1. CsPdHCl6 (P-1, No. 2): r2SCAN+rVV10 nearest-neighbour H–Cl distance 1.56 angstrom, nearest-neighbour Pd–Cl distance 2.33 angstrom, nearest-neighbour Cs–Cl distance 3.51 angstrom
2. Hf2VTe4 (C2/m, No. 12): r2SCAN+rVV10 stiffness matrix element C46 10.9 GPa
3. AgMgF6 (P-1, No. 2): r²SCAN square root of the per-axis mean-square displacement (MSD) of Ag at 0 K 0.035 angstrom, square root of the per-axis mean-square displacement (MSD) of Mg at 0 K 0.054 angstrom, square root of the per-axis mean-square displacement (MSD) of F at 0 K 0.066 angstrom
4. C10H10Cl4N2Pt (C2/m, No. 12), at 1.5 GPa: r2SCAN+D3(BJ) volume per atom 10.7 A^3/atom [experimental value: C10H10Cl4N2Pt (C2/m) at ambient pressure: volume = 11.74 Å³/atom (173 K, diffraction)]
5. Fm-3m SrCl2(111) on P63/mmc BaAgSb(0001): r2SCAN+rVV10 with HSE06 band edges valence-band edge of the film above that of the substrate -5.58 eV, conduction-band edge of the film above that of the substrate 0.708 eV
6. MgZn2N2 (P-3m1, No. 164), at T = 300 K: r²SCAN upper cut-off frequency enclosing 50% of the integrated spectral thermal conductivity κ(ω) for 100 nm grains 96 cm-1, upper cut-off frequency enclosing 90% of the integrated spectral thermal conductivity κ(ω) for 100 nm grains 305 cm-1
7. Ca4AgZn3 (Pmm2, No. 25): r²SCAN incompressibility 36 GPa
8. CaPt4Zn4 (P42/nmc, No. 137): r²SCAN Zn–Zn nearest-neighbor distance 2.50 angstrom, nearest-neighbour Pt–Zn distance 2.52 angstrom, nearest-neighbour Ca–Zn distance 3.15 angstrom
9. FrTl2In (P21/m, No. 11): r²SCAN electric field gradient (EFG) Vzz at francium nuclei -15.5 ×10²¹ V/m², η of the EFG at Fr 0.30, electric field gradient (EFG) Vzz at indium nuclei 6.97 ×10²¹ V/m², η of the EFG at In 0.80, unsigned quadrupole coupling constant (QCC) of In 130 MHz, highest zero-field quadrupole resonance frequency of the In nuclei 20.5 MHz
10. Ac2NI2Cl (Ibam, No. 72): r2SCAN+rVV10 ΔEf -2.16 eV atom⁻¹
11. Rb4GaBr7 (C2, No. 5): r2SCAN+rVV10 electric field gradient (EFG) Vzz at gallium nuclei 11.2 ×10²¹ V/m², η of the EFG at Ga 0.17, unsigned quadrupole coupling constant (QCC) of Ga 46.1 MHz, highest zero-field quadrupole resonance frequency of the Ga nuclei 23.2 MHz
12. Sc4BiPSe2 (P2/m): r²SCAN ΔEf -1.52 eV atom⁻¹
13. Rb2PdI2Br2 (Pmm2): r2SCAN+rVV10 electron effective mass 0.74 m0
14. Cu2Al2Se3S (C2, No. 5): r²SCAN ρ 4.50 g/cm^3, E_compound − E_competing phases 4 meV atom⁻¹, E_coh per atom 3.99 eV atom⁻¹
15. hexagonal Re(0001)/orthorhombic LaFeO3(110): r2SCAN+rVV10 shortest nearest-neighbor distance across the interface 1.99 angstrom, interface dipole (ID) 1.34 eV
16. Ca3ZnO4 (P4/mmm, No. 123), (210) slab, terminated by CaZnO2 over Ca2O2, from the bulk band edges: HSE surface ionization potential (IP) 4.85 eV
17. Sr2Au3Ga (Fmmm): r²SCAN ε2 at 3 eV excluding the intraband (Drude) term 3.8, ε2 at 5 eV excluding the intraband (Drude) term 5.5
18. RbY2TlSe4 (P-6m2, No. 187), ε_biax = -1% in the (11-20) plane: SG4 volume per atom 28.2 A^3/atom
19. titanite-type CaAlSiO4F, phosphorus incorporated on the silicon sublattice: r2SCAN with HSE06 band edges number of unpaired electrons per defect of charge +1 0.00, number of unpaired electrons per defect of charge 0 1, number of unpaired electrons per defect of charge -1 0.00
20. CuSc5S8 (F-43m): r2SCAN+SOC (remark: The undoped crystal's own electrons and holes change the coefficient by 10 μV/K or more up to 10¹⁸ per cm³ at 900 K, and the second set's often at heavier doping and lower temperature too. Those values hang on the gap, and on giving electrons and holes the same relaxation time. r2SCAN usually makes a gap too narrow. HSE06 gives these bands a gap of 2.09 eV) intrinsic electrical conductivity divided by the relaxation time at 600 K 0.00013 ×10¹⁸ per Ω m s, intrinsic electrical conductivity divided by the relaxation time at 900 K 0.012 ×10¹⁸ per Ω m s
21. Ca2ScSbO6 (P21/c, No. 14), at T = 600 K: r²SCAN lattice thermal conductivity κL of an individual 100 nm crystallite along the a axis 2.9 W/m-K, κL along b in a single 100 nm grain 2.9 W/m-K, phonon thermal conductivity in the c direction inside one 100 nm grain 3.0 W/m-K
22. Ba2Bi3 (Immm, No. 71), ε_biax = -1% in the (001) plane: r2SCAN+D3(BJ) computed energy band gap 0.00 eV [experimental value: unstrained Ba2Bi3 (Immm): band gap = 0 eV (a metal, no gap)]
23. beta-InSe (P63/mmc, No. 194), +0.5% [11-20] uniaxial strain: RS-DDH computed direct gap Eg,dir 1.236 eV [experimental value: InSe (P63/mmc): band gap = 1.34 eV (as the energy of the lowest free exciton, at 17 K, by optical absorption, on a single crystal)]
24. tetragonal perovskite KNbO3: rSCAN (remark: doubtful: it includes the strain energy of another functional's geometry) ΔEf -2.80 eV atom⁻¹ [experimental value: KNbO3 (orthorhombic perovskite, Amm2): formation enthalpy = -1336 kJ/mol (powder, 298 K, oxide melt solution calorimetry with thermochemical cycle)]